Computed values

compound  symmetry  functional  result  expt.
Ag2BiTeI3  Pm  r2SCAN+rVV10  calculated smallest direct gap 1.65 eV  -
K2PtC2  P-3m1  r2SCAN+rVV10  calculated smallest direct gap 1.09 eV  -
Na₂CoO₃ (sodium cobalt oxide)  Cmcm  r2SCAN  calculated smallest direct gap 1.32 eV  -
Ba11Ta4V4O31  R-3m  HSE06  calculated smallest direct gap 4.62 eV  -
BeTeO4  C2221  r2SCAN  calculated smallest direct gap 3.12 eV  -
santarosaite (CuB₂O₄)  -  r2SCAN  calculated smallest direct gap 1.58 eV  band gap 4.0 eV (tetragonal, single crystal, optical absorption)
Pb5O3(CO3)2  P21/c  HSE06  calculated smallest direct gap 4.05 eV  -
CdO (cadmium oxide)  P6₃/mmc  HSE06  calculated smallest direct gap 1.37 eV; mass density 6.95 g/cm^3  CdO (Fm-3m): smallest direct gap 2.28 eV, density 8.15 g/cm³ (293 K, crystalline)
ThZrCl₈ (thorium zirconium chloride)  I-4m2  HSE06  calculated smallest direct gap 4.13 eV  -
SrCa₂P₂ (strontium calcium phosphide)  P6₃/mmc  HSEsol  calculated smallest direct gap 2.06 eV; mass density 2.69 g/cm^3; energy above the convex hull of competing phases 62 meV/atom  -
ScOCl  Pmmn  r2SCAN  calculated smallest direct gap 4.78 eV  -
Li₃OBr antiperovskite  -  HSE06  calculated smallest direct gap 5.89 eV  -
α-ZnCl₂  -  HSE06  calculated smallest direct gap 5.59 eV  -
CsTe₄ (cesium telluride)  P2₁/c  HSE06  calculated smallest direct gap 0.90 eV  -
RbBrF₆  R-3  HSE06  calculated smallest direct gap 5.26 eV  -
PbBaTeO₆  P312  HSE06  calculated smallest direct gap 3.41 eV  -